DFT results

formula & space group & case & functional & remark & result & experiment \\
\hline
orthorhombic Ni₃Rh₅ & #65 & - & GGA-PBEsol & - & cell volume per atom 12.5 Å³ per atom & - \\
monoclinic potassium hexachloromolybdate(III) & #14 & - & r2SCAN+U+rVV10 & without LO-TO splitting & highest Γ-point phonon frequency 327 cm^-1 & - \\
tetragonal YMnCuGe₂ & #119 & - & r²SCAN & - & saturation magnetisation μ_0M_s 0.49 T; spin polarization ratio at the Fermi level -37 % & - \\
Mg2Zn5O7 & R-3m & Al substituting for Zn (site 2 of 3), 20% Al & HSE & - & computed width of the largest electronic gap close to E_F 0.313 eV; computed energy of the lowest unoccupied state relative to the highest occupied state 0.000 eV & - \\
orthorhombic Ca₃InSb₃ & #62 & - & r2SCAN+rVV10 & - & principal EFG component V_zz at the In site -1.32 ×10²¹ V/m²; asymmetry parameter η of the In EFG tensor 0.55; absolute value of the nuclear quadrupole coupling constant of indium 24.6 MHz; highest ν_NQR(In) 3.99 MHz & - \\
tetragonal BaAl₄ & #139 & - & r²SCAN & - & ΔH_f 0.04 eV/atom & formation enthalpy -28 kcal/mol (298 K) \\
(101)-oriented tetragonal CaPdAgGe₂ surface & #119 & outermost layer a half layer of Ca, subsurface Pd & r²SCAN & - & E_vac − E_F 3.16 eV & - \\
Nb2Te4O13 & P-1 & - & r²SCAN & - & r2SCAN gap without SOC 3.05 eV & - \\
trigonal TlAgBaF₆ & #149 & - & r²SCAN & - & ΔH_f -2.52 eV/atom & - \\
orthorhombic TiPt₃ & #59 & - & revTPSS & - & D(E) averaged from about 0.2 eV below to about 0.2 eV above E_F 0.432 states/eV per atom & - \\
monoclinic AgInSeS & #9 & fluorine substitutional on selenium (F_Se), in the growth environment that most promotes this defect & r2SCAN+rVV10 with HSE06 band edges & - & formation energy (E_F = E_g/2) 1.09 eV & - \\
sphalerite (zinc sulfide) & - & chlorine-chlorine pair (Cl_S–Cl_S) & r²SCAN & - & lowest energy found at a separation of 5.39 Å relative to the nearest-neighbor pair (charge state +2) -0.12 eV & - \\
triclinic C₁₀H₁₄DyN₃O₁₀ & #2 & - & r2SCAN+rVV10 & - & N 2p electron count per atom (filled states) 2.4; centroid of the occupied N 2p PDOS (E_VBM = 0) -6.79 eV; H 1s electron count per atom (filled states) 0.6; centroid of the occupied H 1s PDOS (E_VBM = 0) -6.08 eV; Dy 5d electron count per atom (filled states) 1.2; centroid of the occupied Dy 5d PDOS (E_VBM = 0) -5.20 eV & - \\
orthorhombic K₂Na₃InO₄ & #58 & - & r²SCAN & - & cell volume per atom 16.5 Å³ per atom & volume 16.69 Å³/atom (diffraction) \\
Cd2Si2As3P & C2 & - & r²SCAN & - & average on-site IFC (Cd) 91 N/m; average on-site IFC (Si) 209 N/m; average on-site IFC (As) 171 N/m; average on-site IFC (P) 181 N/m & - \\
tetragonal Ti₂FeCoSb₂ & #115 & - & r²SCAN & - & principal EFG component V_zz at the Ti site 0.14 ×10²¹ V/m²; asymmetry parameter η of the Ti EFG tensor 0.05; absolute value of the nuclear quadrupole coupling constant of titanium 0.842 MHz; highest ν_NQR(Ti) 0.180 MHz; principal EFG component V_zz at the Fe site 1.58 ×10²¹ V/m²; asymmetry parameter η of the Fe EFG tensor 0.00 & - \\